Computed values

* ordered Hf0.5Ti0.5H2 (space group P4/mmm): GGA-PBEsol mean linear expansion coefficient α at 300 K 5.475 ppm/K, mean Gruneisen parameter ⟨γ⟩ (300 K) 1.211, constant-pressure heat capacity at 300 K 28.839 J/(mol K), entropy at 298.15 K 33.90 J/(mol K)
* NaMg5 (space group P-62m): GGA-PBEsol mean linear expansion coefficient α at 300 K 26.79 ppm/K, mean Gruneisen parameter ⟨γ⟩ (300 K) 1.449, constant-pressure heat capacity at 300 K 148.74 J/(mol K), entropy at 298.15 K 202.26 J/(mol K)
* LuRu2Sn (space group Fm-3m): GGA-PBEsol mean linear expansion coefficient α at 300 K 8.470 ppm/K, mean Gruneisen parameter ⟨γ⟩ (300 K) 1.843, constant-pressure heat capacity at 300 K 99.72 J/(mol K), entropy at 298.15 K 146.80 J/(mol K)
* hexagonal tantalum diboride (TaB2): GGA-PBEsol mean linear expansion coefficient α at 300 K 6.068 ppm/K, mean Gruneisen parameter ⟨γ⟩ (300 K) 1.906, constant-pressure heat capacity at 300 K 50.34 J/(mol K), entropy at 298.15 K 47.58 J/(mol K); vs measured: linear thermal expansion coefficient = 8.2 10⁻⁶/K, heat capacity = 48.12 J/(mol K) (AlB2 type), standard entropy = 44.4 J/(mol K) (298 K)
* Rh (space group Fm-3m): PET-OMAD-S (machine-learned potential) mean linear expansion coefficient α at 300 K 8.266 ppm/K, mean Gruneisen parameter ⟨γ⟩ (300 K) 2.365, constant-pressure heat capacity at 300 K 23.80 J/(mol K), entropy at 298.15 K 29.80 J/(mol K); vs measured: linear thermal expansion coefficient = 8.5 10⁻⁶/K (fcc, 293 to 373 K), Grüneisen parameter = 2.29 (298 K), heat capacity = 24.98 J/(mol K) (298 K), standard entropy = 31.5 J/(mol K) (298.15 K, evaluated compilation)
* diamond cubic tin (Sn): GGA-PBEsol mean linear expansion coefficient α at 300 K 5.619 ppm/K, mean Gruneisen parameter ⟨γ⟩ (300 K) 0.606, constant-pressure heat capacity at 300 K 24.27 J/(mol K), entropy at 298.15 K 44.04 J/(mol K); vs measured: linear thermal expansion coefficient = 5.4 10⁻⁶/K (α, diamond), heat capacity = 25.7 J/(mol K) (α, 298 K), standard entropy = 44.1 J/(mol K) (grey, 298 K); Sn (I41/amd): Grüneisen parameter = 2.01 (298 K)
* CdInGaTe4 (space group I-4): PET-OMAD-S (machine-learned potential) mean linear expansion coefficient α at 300 K 6.881 ppm/K, mean Gruneisen parameter ⟨γ⟩ (300 K) 0.506, constant-pressure heat capacity at 300 K 170.10 J/(mol K), entropy at 298.15 K 318.08 J/(mol K)
* ordered Sn0.625Si0.375 (space group P-43m): GGA-PBEsol mean linear expansion coefficient α at 300 K 4.788 ppm/K, mean Gruneisen parameter ⟨γ⟩ (300 K) 0.601, constant-pressure heat capacity at 300 K 22.99 J/(mol K), entropy at 298.15 K 34.53 J/(mol K)
* D022 titanium trialuminide (TiAl3) (space group I4/mmm): PET-OMAD-S (machine-learned potential) mean linear expansion coefficient α at 300 K 12.86 ppm/K, mean Gruneisen parameter ⟨γ⟩ (300 K) 1.649, constant-pressure heat capacity at 300 K 89.80 J/(mol K), entropy at 298.15 K 91.16 J/(mol K); vs measured: linear thermal expansion coefficient = 10.65 10⁻⁶/K (293 to 1143 K), heat capacity = 98.38 J/(mol K) (298 K), standard entropy = 94.56 J/(mol K) (298 K)
* rhombohedral bismuth (Bi) (space group R-3m): GGA-PBEsol mean linear expansion coefficient α at 300 K 9.648 ppm/K, mean Gruneisen parameter ⟨γ⟩ (300 K) 0.901, constant-pressure heat capacity at 300 K 25.03 J/(mol K), entropy at 298.15 K 55.72 J/(mol K); vs measured: linear thermal expansion coefficient = 14 10⁻⁶/K (approximate), Grüneisen parameter = 1.14 (trigonal, 298 K), heat capacity = 25.52 J/(mol K) (α-As type, 298 K), standard entropy = 56.7 J/(mol K) (298.15 K, evaluated compilation)
* L12 lanthanum tristannide (LaSn3) (space group Pm-3m): GGA-PBEsol mean linear expansion coefficient α at 300 K 16.76 ppm/K, mean Gruneisen parameter ⟨γ⟩ (300 K) 2.046, constant-pressure heat capacity at 300 K 102.80 J/(mol K), entropy at 298.15 K 190.40 J/(mol K); vs measured: linear thermal expansion coefficient = 18.8 10⁻⁶/K (293 K)
* InN (indium nitride) (space group F-43m): PET-OMAD-S (machine-learned potential) mean linear expansion coefficient α at 300 K 4.025 ppm/K, mean Gruneisen parameter ⟨γ⟩ (300 K) 0.753, constant-pressure heat capacity at 300 K 39.36 J/(mol K), entropy at 298.15 K 46.16 J/(mol K); vs measured: InN (P63mc): heat capacity = 41.2 J/(mol K) (298 K); InN (hexagonal, P63mc): standard entropy = 43.5 J/(mol K) (298 K); InN (wurtzite, P63mc): linear thermal expansion coefficient = 3.8 10⁻⁶/K (298 K)
* rock-salt PbSe (space group Fm-3m), at 6 GPa: GGA-PBE mean linear expansion coefficient α at 300 K 11.12 ppm/K, constant-pressure heat capacity at 300 K 49.68 J/(mol K), entropy at 298.15 K 94.82 J/(mol K); vs measured: PbSe (Fm-3m) at ambient pressure: linear thermal expansion coefficient = 19.4 10⁻⁶/K (295 K), standard entropy = 102.5 J/(mol K) (298.15 K, evaluated compilation); PbSe (NaCl type, Fm-3m) at ambient pressure: heat capacity = 50.3 J/(mol K) (300 K)
* ordered Sn0.75Si0.25C (space group P-43m): PET-OMAD-S (machine-learned potential) mean linear expansion coefficient α at 300 K 3.669 ppm/K, mean Gruneisen parameter ⟨γ⟩ (300 K) 0.799, constant-pressure heat capacity at 300 K 35.30 J/(mol K), entropy at 298.15 K 35.60 J/(mol K)
* zinc-blende gallium antimonide (GaSb) (space group F-43m), P = 1 GPa: GGA-PBEsol mean linear expansion coefficient α at 300 K 5.399 ppm/K, mean Gruneisen parameter ⟨γ⟩ (300 K) 0.654, constant-pressure heat capacity at 300 K 47.62 J/(mol K), entropy at 298.15 K 76.82 J/(mol K); vs measured: GaSb (F-43m) at ambient pressure: Grüneisen parameter = 0.75 (high-temperature value, thermal expansion), heat capacity = 48 J/(mol K), standard entropy = 18.18 cal/(mol K) (298.15 K); GaSb (zincblende, F-43m) at ambient pressure: linear thermal expansion coefficient = 6.9 10⁻⁶/K (300 K)
* LiNiH2 (space group P4/mmm): PET-OMAD-S (machine-learned potential) (remark: doubtful) mean linear expansion coefficient α at 300 K 12.65 ppm/K, mean Gruneisen parameter ⟨γ⟩ (300 K) 1.407, constant-pressure heat capacity at 300 K 53.20 J/(mol K), entropy at 298.15 K 42.80 J/(mol K)
* body-centered cubic molybdenum (Mo): GGA-PBEsol mean linear expansion coefficient α at 300 K 4.982 ppm/K, mean Gruneisen parameter ⟨γ⟩ (300 K) 1.644, constant-pressure heat capacity at 300 K 23.79 J/(mol K), entropy at 298.15 K 28.79 J/(mol K); vs measured: linear thermal expansion coefficient = 4.9 10⁻⁶/K (bcc), Grüneisen parameter = 1.6 (bcc), heat capacity = 24.1 J/(mol K), standard entropy = 28.66 J/(mol K) (bcc, 298.15 K)
* rock-salt scandium arsenide (ScAs) (space group Fm-3m), P = 15 GPa: PET-OMAD-S (machine-learned potential) mean linear expansion coefficient α at 300 K 6.053 ppm/K, mean Gruneisen parameter ⟨γ⟩ (300 K) 1.267, constant-pressure heat capacity at 300 K 45.00 J/(mol K), entropy at 298.15 K 51.14 J/(mol K)
* NaCl-type barium selenide (BaSe): GGA-PBEsol mean linear expansion coefficient α at 300 K 13.89 ppm/K, mean Gruneisen parameter ⟨γ⟩ (300 K) 1.453, constant-pressure heat capacity at 300 K 49.84 J/(mol K), entropy at 298.15 K 91.26 J/(mol K); vs measured: standard entropy = 89.6 J/(mol K) (298 K)
* rock-salt ZrC (space group Fm-3m): PET-OMAD-S (machine-learned potential) mean linear expansion coefficient α at 300 K 4.416 ppm/K, mean Gruneisen parameter ⟨γ⟩ (300 K) 1.224, constant-pressure heat capacity at 300 K 38.24 J/(mol K), entropy at 298.15 K 34.46 J/(mol K); vs measured: linear thermal expansion coefficient = 6.93 10⁻⁶/K (293 to 1273 K, push-rod dilatometry), heat capacity = 37.9 J/(mol K) (298 K), standard entropy = 7.96 cal/(mol K) (single crystal, 298.15 K)
* NaYS2 (sodium yttrium sulfide) (space group R-3m): GGA-PBEsol mean linear expansion coefficient α at 300 K 17.33 ppm/K, mean Gruneisen parameter ⟨γ⟩ (300 K) 1.414, constant-pressure heat capacity at 300 K 94.88 J/(mol K), entropy at 298.15 K 121.72 J/(mol K)
* TaMo3 (space group Fm-3m): GGA-PBEsol mean linear expansion coefficient α at 300 K 4.928 ppm/K, mean Gruneisen parameter ⟨γ⟩ (300 K) 1.587, constant-pressure heat capacity at 300 K 94.84 J/(mol K), entropy at 298.15 K 117.48 J/(mol K)
* ordered Mg0.75Zn0.25O (space group Pm-3m): PET-OMAD-S (machine-learned potential) mean linear expansion coefficient α at 300 K 12.10 ppm/K, mean Gruneisen parameter ⟨γ⟩ (300 K) 1.805, constant-pressure heat capacity at 300 K 39.68 J/(mol K), entropy at 298.15 K 32.48 J/(mol K)
* CaCd (space group R-3m): GGA-PBEsol mean linear expansion coefficient α at 300 K 20.20 ppm/K, mean Gruneisen parameter ⟨γ⟩ (300 K) 1.432, constant-pressure heat capacity at 300 K 50.72 J/(mol K), entropy at 298.15 K 90.18 J/(mol K)
* In2AsN (space group P-4m2): PET-OMAD-S (machine-learned potential) mean linear expansion coefficient α at 300 K 3.638 ppm/K, mean Gruneisen parameter ⟨γ⟩ (300 K) 0.514, constant-pressure heat capacity at 300 K 89.00 J/(mol K), entropy at 298.15 K 124.24 J/(mol K)
* ordered Hf0.75Ti0.25C (space group Pm-3m): GGA-PBEsol mean linear expansion coefficient α at 300 K 5.772 ppm/K, mean Gruneisen parameter ⟨γ⟩ (300 K) 1.670, constant-pressure heat capacity at 300 K 37.54 J/(mol K), entropy at 298.15 K 36.08 J/(mol K)
* ordered Cs0.25Rb0.75Br (space group Pm-3m): PET-OMAD-S (machine-learned potential) mean linear expansion coefficient α at 300 K 40.52 ppm/K, mean Gruneisen parameter ⟨γ⟩ (300 K) 1.690, constant-pressure heat capacity at 300 K 52.50 J/(mol K), entropy at 298.15 K 112.12 J/(mol K)
* CsI (space group Fm-3m): LDA mean linear expansion coefficient α at 300 K 29.97 ppm/K, mean Gruneisen parameter ⟨γ⟩ (300 K) 1.517, constant-pressure heat capacity at 300 K 51.60 J/(mol K), entropy at 298.15 K 121.12 J/(mol K); vs measured: CsI (CsCl structure, Pm-3m): Grüneisen parameter = 2 (298 K, thermal expansion data); CsI (Pm-3m): linear thermal expansion coefficient = 50 10⁻⁶/K (298 to 323 K), heat capacity = 52.8 J/(mol K) (298 K), standard entropy = 126 J/(mol K) (298 K)
* Al (aluminum) (space group Fm-3m), P = 2.5 GPa: PET-OMAD-S (machine-learned potential) mean linear expansion coefficient α at 300 K 17.51 ppm/K, mean Gruneisen parameter ⟨γ⟩ (300 K) 1.934, constant-pressure heat capacity at 300 K 23.17 J/(mol K), entropy at 298.15 K 25.11 J/(mol K); vs measured: Al (Fm-3m) at ambient pressure: linear thermal expansion coefficient = 24 10⁻⁶/K (fibre), Grüneisen parameter = 2.17 (298 K, from thermal expansion data); Al (fcc, Fm-3m) at ambient pressure: heat capacity = 24.8 J/(mol K), standard entropy = 28.3 J/(mol K) (298 K)
* HfAlB4 (space group Pmmm): PET-OMAD-S (machine-learned potential) mean linear expansion coefficient α at 300 K 7.412 ppm/K, mean Gruneisen parameter ⟨γ⟩ (300 K) 1.625, constant-pressure heat capacity at 300 K 98.34 J/(mol K), entropy at 298.15 K 83.82 J/(mol K)
* K (space group Im-3m): GGA-PBEsol (remark: doubtful) mean linear expansion coefficient α at 300 K 63.56 ppm/K, mean Gruneisen parameter ⟨γ⟩ (300 K) 1.194, constant-pressure heat capacity at 300 K 27.07 J/(mol K), entropy at 298.15 K 62.33 J/(mol K); vs measured: linear thermal expansion coefficient = 83 10⁻⁶/K (295 K), Grüneisen parameter = 1.34 (293 K, from expansion), heat capacity = 29.3 J/(mol K) (298 K), standard entropy = 15.2 cal/(mol K) (298 K, heat capacity integration)
* ScInSi2O7 (space group C2): PET-OMAD-S (machine-learned potential) mean linear expansion coefficient α at 300 K 2.344 ppm/K, mean Gruneisen parameter ⟨γ⟩ (300 K) 0.462, constant-pressure heat capacity at 300 K 188.3 J/(mol K), entropy at 298.15 K 179.0 J/(mol K)